Task: estimate the DFT (r2SCAN) result for MgAgAl (Pnma, no. 62).
Answer: interband ε2 (0.5 eV) 59, interband ε2 (0.75 eV) 61, interband ε2 (1 eV) 44, interband ε2 (1.25 eV) 31, interband ε2 (1.5 eV) 22 and interband ε2 (2 eV) 23

Task: estimate the r²SCAN + SOC result for BaAgScS₃ (P2₁/m, no. 11).
Answer: r2SCAN gap with the coupling 1.04 eV

Task: estimate the DFT (r2SCAN) result for YMg₁₀Ag₂ (Fmmm, no. 69).
Answer: mean Bader basin volume (Y) 22.2 Å³, mean Bader basin volume (Mg) 13.8 Å³ and mean Bader basin volume (Ag) 43.0 Å³

Task: estimate the r²SCAN+rVV10 result for MnPS3 (C2/m).
Answer: bulk modulus 32 GPa

Q: What does DFT (r2SCAN) give for Sc₂W₂C₃ (C2/m, no. 12)?
A: The nearest neighbours (W–C) is 2.03 Å and the nearest neighbours (Sc–C) is 2.29 Å.

Q: What does DFT (r2SCAN) give for the HfZr₃N₄(101̄1) surface (R3̄m, no. 166) (top layer N, then Zr and Hf)?
A: The work function is 3.97 eV.

Task: estimate the DFT (r2SCAN) result for BaCu₃GaS₄ (P3₂21, no. 154).
Answer: electron density of states mass 0.20 m_e, effective density of conduction states at 300 K 2.2e+18 per cm³, distance to the next conduction band 0.57 eV, hole mass 1.9 m_e, hole density of states mass 2.3 m_e and effective density of valence states at 300 K 8.8e+19 per cm³

Task: estimate the r²SCAN+rVV10 result for C₂₀H₂₆CoF₈N₄O₁₀ (P1̄, no. 2).
Answer: volume 9.5 Å³/atom

Task: estimate the r²SCAN+rVV10 result for the Mössbauer hyperfine parameters of 121Sb in Ba₅Sb₂OS (P4/mmm, no. 123).
Answer: isomer shift against InSb (Sb) 1.31 mm/s, quadrupole coupling (Sb) 0.10 mm/s, field gradient Vzz (Sb) -0.23 ×10²¹ V/m² and field gradient's asymmetry (Sb) 0.00

Task: estimate the r²SCAN+rVV10 with HSE06 band edges result for F incorporated on the O sublattice in C₁₆H₁₀Cl₄O₆Zn (P1̄, no. 2) (Wyckoff position 2i (0.03, 0.97, 0.68)) (remark: further charges may be stable).
Answer: zero phonon line (electron capture at charge +1) 2.60 eV, relaxation energy (electron capture at charge +1) 1.20 eV, mean phonon energy (electron capture at charge +1) 77 meV, emission peak if radiative (electron capture at charge +1) 1.40 eV and emission width at 300 K (electron capture at charge +1) 0.75 eV

Q: What does DFT (r2SCAN) give for La4Ag2C (C2/m)?
A: The field gradient Vzz (Ag) is -8.60 ×10²¹ V/m², the field gradient's asymmetry (Ag) is 0.15, the field gradient Vzz (C) is -0.52 ×10²¹ V/m² and the field gradient's asymmetry (C) is 0.11.

Task: estimate the HSE06 + SOC result for electrons in anatase TiO2 (I41/amd).
Answer: Seebeck coefficient at 600 K (doping 1e+18 per cm³) -567 μV/K, Seebeck coefficient at 600 K (doping 1e+19 per cm³) -370 μV/K, Seebeck coefficient at 600 K (doping 1e+20 per cm³) -184 μV/K and Seebeck coefficient at 600 K (doping 1e+21 per cm³) -56 μV/K

Q: What does DFT (r2SCAN) give for Co₆Ag₂FeNi (Amm2, no. 38)?
A: The volume is 12.6 Å³/atom.

Q: What does DD-RSH-CAM with spin-orbit coupling give for GeS2 (P42/nmc)?
A: The calculated excess of the least direct gap over the band gap by DD-RSH-CAM is 0.15 eV.

Q: What does DFT (r2SCAN) give for PdAuAl (P1̄, no. 2)?
A: The states at the Fermi level per eV per atom of its element (Pd 4d) is 0.20, the states at the Fermi level per eV per atom of its element (Au 5d) is 0.070 and the states at the Fermi level per eV per atom of its element (Al 3p) is 0.29.

Q: What does DFT (r2SCAN) give for CaRhAg (Imma, no. 74)?
A: The field gradient Vzz (Ca) is -0.59 ×10²¹ V/m², the field gradient's asymmetry (Ca) is 0.79, the quadrupole coupling size (Ca) is 0.579 MHz, the highest NQR line (Ca) is 0.116 MHz, the field gradient Vzz (Rh) is -5.04 ×10²¹ V/m² and the field gradient's asymmetry (Rh) is 0.37.

Task: estimate the hybrid DFT (HSE06) result for Ba2In2O5 (Ima2) (+2% uniaxial strain along [010], other dimensions held).
Answer: calculated smallest direct gap 2.152 eV
Experiment gives Ba2In2O5 (Ima2) an optical gap of 2.94 eV (at an unstated temperature, by diffuse reflectance spectroscopy, on a polycrystal).

Task: estimate the HISS result for the PtAs(101̄0) surface (P6₃/mmc, no. 194) (film 13.4 angstroms in thickness).
Answer: work function 5.05 eV

Task: estimate the DFT (r2SCAN) result for La₃Pt₇Si₄ (C2/m, no. 12).
Answer: resistivity times mean free path along worst axis 46.3 ×10⁻¹⁶ Ω m²

Task: estimate the DFT (r2SCAN) result for Ti₂CrNi (P4/mmm, no. 123).
Answer: colour CIELAB (L*) 75, colour CIELAB (a*) 2, colour CIELAB (b*) -4 and colour CIELAB (C*) 4

Task: estimate the r²SCAN+rVV10 result for TaN(112̄0) [P6̄2m] on a monoclinic ZrO₂(110) substrate.
Answer: shortest distance across 1.84 Å

Task: estimate the r²SCAN with HSE06 band edges result for N incorporated on the O sublattice in Al₄CO₄ (Cmc2₁, no. 36) (crystallographic site 4a located at 0, 0.2, 0.84).
Answer: emission width at 300 K (electron capture at charge 0) 0.66 eV

Q: What does DFT (r2SCAN) give for Sc5MgRu6 (Immm)?
A: The interband ε2 (3 eV) is 12 and the interband ε2 (5 eV) is 13.

Task: estimate the r²SCAN+U result for Rb₄AgNp₃O₁₂ (Im3̄m, no. 229).
Answer: electrons per atom (filled shells, Rb 4p) 5.9, band centre from the Fermi level (filled shells, Rb 4p) -9.08 eV, electrons per atom (filled shells, Ag 4d) 9.6, band centre from the Fermi level (filled shells, Ag 4d) -2.42 eV, electrons per atom (filled shells, Np 6d) 1.7 and band centre from the Fermi level (filled shells, Np 6d) -3.39 eV

Task: estimate the DFT (r2SCAN) result for the (0001) surface of Ti4CrC5 (R-3m) (ending in half a plane of Cr over C).
Answer: moment within spheres of topmost atoms (Cr) 1.42 μB

Q: What does r²SCAN+D3(BJ) give for C₄O₂S₄ (P2₁/c, no. 14)?
A: The electron effective mass is 2.30 m_e.

Q: What does r²SCAN + SOC give for KSb₂ (C2/m, no. 12) (remark: The undoped crystal's own electrons and holes change the coefficient by 10 μV/K or more up to 10¹⁹ per cm³ at 600 K and up to 10²⁰ at 900 K, and the second set's often at heavier doping and lower temperature too. Those values, of which some even have their sign reversed, hang on the gap, and on giving electrons and holes the same relaxation time. r2SCAN usually makes a gap too narrow. HSE06 gives these bands a gap of 0.64 eV)?
A: The undoped carriers of each sign (300 K) is 3.3e+15 per cm³, the undoped carriers of each sign (600 K) is 7.8e+17 per cm³ and the undoped carriers of each sign (900 K) is 7e+18 per cm³.

Q: What does hybrid DFT (HSE06) give for SnPb₅SiO₈ (Imm2, no. 44) (remark: doubtful: it includes the strain energy of another functional's geometry)?
A: The energy of mixing from Sn6SiO8 and Pb6SiO8 in the F-43m structure is -6.701 meV/atom.

Task: estimate the r²SCAN+rVV10 with HSE06 band edges result for a Rb-on-Y antisite defect in Rb₂YScTe₄ (P2/m, no. 10) (at the defect's most favorable μ limit) (remark: further charges may be stable).
Answer: formation energy with Fermi level at valence band top (charge -1) 2.67 eV and formation energy with Fermi level at valence band top (charge -2) 2.99 eV

Q: What does r²SCAN+rVV10 give for BiCmCl6 (C2)?
A: The other spins edge below the valence band top is 0.16 eV and the other spins edge above the conduction band bottom is 0.57 eV.

Task: estimate the DFT (r2SCAN) result for TiVGeN (P-3m1).
Answer: largest spin moment within a sphere 0.82 μB

Task: estimate the r²SCAN + SOC result for Ag₂CoSn₃Se₈ (R3̄m, no. 166).
Answer: orbital moments (spins along c, Co) 0.062 μB and orbital moments (spins along a, Co) 0.055 μB